Simulation summary

* (0 0 1)-oriented Nb2Li6O7 surface [P-1]: r2SCAN surface electron affinity E_ea calculated with a semilocal XC functional 1.19 eV, depth of the valence band maximum below the vacuum level in semilocal DFT 1.65 eV
* alpha-trilithium nitride: r2SCAN + spin-orbit coupling intrinsic σ/τ along the a axis at 900 K 0.0013 ×10¹⁸ per Ω m s, σ_c/τ (undoped, 900 K) 0.0012 ×10¹⁸ per Ω m s
* ZrY2N2 [R-3m]: rVV10 mean atomic volume 17.3 Å3/atom
* crystalline V3ScN4/amorphous HfO2 interface, with 7 O/nm² at the interface: r2SCAN (remark: a learned potential made the glass; this method failed its lab check) effective workfunction Φ_eff 3.874 eV
* Al4CuPd5 [P4/mmm]: r2SCAN σ_abs/V for a small spherical nanoparticle in water at λ = 400–700 nm 34 μm²/μm³, σ_abs/V for a small spherical nanoparticle in water at λ = 700–1350 nm 3.7 μm²/μm³
* Mg2GeSiN4 [Pmn21]: HSE06 a-axis length 6.128 angstrom, unit-cell edge length b 5.696 angstrom, cell length c 5.077 angstrom, ρ 3.848 g cm⁻³, mean NN distance 1.833 angstrom, minimum nearest-neighbour distance 1.736 angstrom
* Co2Ca3Te2O12 [P1]: r2SCAN+U hole mass 12° off [111] 4.0 m_e, hole mass 10° off [1−10] 4.3 m_e, hole mass 17° off [11−1] 8.1 m_e
* Mn5Ge3 [P63/mcm]: r2SCAN theoretical band gap 0.00 eV [experimental value: band gap 0 eV (metallic, no gap)]
* Ca3NiGa3Ge2 [P-62m]: r2SCAN calcium electric field gradient (V_zz) -1.08 ×10²¹ V/m², EFG asymmetry (Ca) 0.47, absolute value of the nuclear quadrupole coupling constant of calcium 1.07 MHz, highest ν_NQR(Ca) 0.223 MHz, nickel electric field gradient (V_zz) 3.63 ×10²¹ V/m², EFG asymmetry (Ni) 0.00
* CoWZrSi2 [I-4m2]: rMS-RPBEl net spin moment 0.36 μB/atom
* SiP6SeCl2 [P21/c]: HSE06 theoretical band gap 0.91 eV
* FeLi7N4 [P21/m]: r2SCAN PDOS(E_F) of iron 3d orbitals per eV per atom of Fe 0.64, PDOS(E_F) of nitrogen 2p orbitals per eV per atom of N 0.31
* (1 0 0)-oriented SnFeF4 surface [P-1], top layer F, then Fe and, on the other side, top layer SnF, then F: r2SCAN+U mean specific surface energy 0.35 J/m^2, mean direction-averaged surface stress (tensile positive) -0.4 N/m
* ZnY8Te4Se3 [R-3m]: r2SCAN+rVV10 mean atomic volume 26.6 Å3/atom
* GaInBr4 [P2/c]: r2SCAN+rVV10 energy above the convex hull 0.0 meV per atom, E_coh 2.83 eV atom⁻¹, ρ 4.21 g cm⁻³
* TiZrMgSc [P4mm]: r2SCAN enthalpy of formation 0.04 eV atom⁻¹
* a-Bi23.7Al12.5Ta2.7O61.1: r2SCAN+rVV10 (remark: a learned potential made the glass) mass density 7.26 g cm⁻³
* ZnMgSe2 [P3m1], Al dopant on a Mg site, optimal growth conditions for forming the defect: r2SCAN+rVV10 with HSE06 band edges formation energy with the Fermi level at midgap -0.55 eV
* SnRhCoSc [F-43m]: r2SCAN (remark: metallic, and in good metals electrons carry most of the heat) Pugh ratio (K/G) 2.00, longitudinal sound velocity v_L 5.38 km s⁻¹, transverse sound velocity 2.95 km s⁻¹, average sound speed v_avg 3.29 km s⁻¹, Debye temp. 389 K, amorphous limit of the lattice thermal conductivity 0.99 W m-1 K-1
* CuMnAl4 [P4/mmm]: PBEsol+DMFT max. long-lived d moment (PM state) 0.289 Bohr magnetons, largest instantaneous d-shell moment m_inst 1.831 Bohr magnetons, mass enhancement factor 1.246
* chalcopyrite zinc silicon nitride, biaxially strained by +3% in the (110) plane: PET-MAD-S 1.6 (machine-learned potential) lowest optical phonon frequency at Γ (imaginary shown as negative) 172.7 cm-1
* luzonite-type Ga3InAs4, As antisite on the In site: r2SCAN+rVV10 with HSE06 band edges (2+/+) level relative to the valence band maximum 0.46 eV, (2+/+) level's depth below the conduction band minimum 0.53 eV, (+/0) level relative to the valence band maximum 0.86 eV, (+/0) level's depth below the conduction band minimum 0.14 eV
* Ga5Pd4La2 [Fmmm]: r2SCAN enthalpy of formation -0.81 eV atom⁻¹
* alpha-beryllium dichloride [Ibam], at T = 600 K: r2SCAN+rVV10 lattice thermal conductivity along the c axis 5.5 W m-1 K-1
* Co2N [Pnnm], +5.4% shear strain between [001] and [100]: MS-PBEl electronic density of states near the Fermi level (within about 0.2 eV) 0.750 states/eV per atom, strain energy 8.939 meV per atom, shear stress 5.770 GPa
* Fd-3m ZrMo2(111) on Pmmn TaNi3(010): r2SCAN+rVV10 ideal work of separation 5.38 J/m^2, minimum distance across the interface d_min 2.30 angstrom, contact potential -0.08 eV
* VMgB4 [P6/mmm]: r2SCAN (remark: The state that began with all its spins parallel has moments of quite other sizes, and lies 41 meV per spin above this order in r2SCAN, which is far less than in the model. So its spins don't follow the model, and none of these values can be relied on) Curie-Weiss temperature θ_CW -448 K
* AgMgAlF6 [P-31c], (10-10) surface, ending in Mg (out of MgAl) over 2 F, 2 F, Al (out of MgAl) and 2 F: r2SCAN specific surface energy 0.75 J/m^2
* Al2Pd2NiFeTi2 [P-4m2]: r2SCAN titanium electric field gradient (V_zz) -0.77 ×10²¹ V/m², EFG asymmetry (Ti) 0.87, absolute value of the nuclear quadrupole coupling constant of titanium 4.58 MHz, highest ν_NQR(Ti) 0.901 MHz, iron electric field gradient (V_zz) -0.09 ×10²¹ V/m², EFG asymmetry (Fe) 0.00
* La2MgNiO6 [R-3], Li on Mg's site: HSE06 (+/−) level relative to the valence band maximum 0.47 eV, (+/−) level's depth below the conduction band minimum 2.21 eV
* ZrSe2 (0001)/KO (110) interface: r2SCAN+rVV10 with HSE06 band edges valence band offset E_v(ZrSe2) − E_v(KO) 0.401 eV, conduction band offset E_c(ZrSe2) − E_c(KO) -2.99 eV
* Zn9Ni2La3 [Immm]: r2SCAN mean atomic volume 18.4 Å3/atom